- rhombohedral KNa₂PuBr₆ (potassium sodium plutonium bromide) (space group R3, No. 146): r²SCAN+rVV10 volume per atom 32.9 Å3/atom
- triclinic C₄Ca₂N₄SSe₃ (space group P1, No. 1): r2SCAN meta-GGA volume per atom 18.6 Å3/atom
- hexagonal CdMoN₂ (cadmium molybdenum nitride) (space group P6₃mc, No. 186): r2SCAN meta-GGA volume per atom 11.9 Å3/atom
- orthorhombic intermetallic WPt₂Cu (space group Cmmm, No. 65): r2SCAN meta-GGA volume per atom 14.4 Å3/atom
- MnCo (space group Pnma): DFT (PBEsol) volume per atom 10.0 Å3/atom
- monoclinic intermetallic Sc₄CoGa (space group C2/c, No. 15): r2SCAN meta-GGA volume per atom 20.4 Å3/atom
- LaAuOS (space group Cmme): HSE06 hybrid DFT volume per atom 19.6 Å3/atom
- scheelite-type AgTcO4 (space group I41/a): r2SCAN meta-GGA volume per atom 13.5 Å3/atom [observed: volume = 13.84 Å³/atom (100 K, diffraction)]
- monoclinic Ag₄MgF₇ (silver magnesium fluoride) (space group C2/m, No. 12): r2SCAN meta-GGA volume per atom 13.2 Å3/atom
- tetragonal intermetallic Fe₃Pd₄ (space group I4/mmm, No. 139): r2SCAN meta-GGA volume per atom 13.9 Å3/atom
- monoclinic AgPdF₆ (silver palladium fluoride) (space group Cc, No. 9): r2SCAN meta-GGA volume per atom 13.1 Å3/atom [observed: AgPdF6 (P-1): volume = 13.19 Å³/atom (diffraction)]
- tetragonal Br₂O₂SmY (space group P4mm, No. 99): r²SCAN+rVV10 volume per atom 20.4 Å3/atom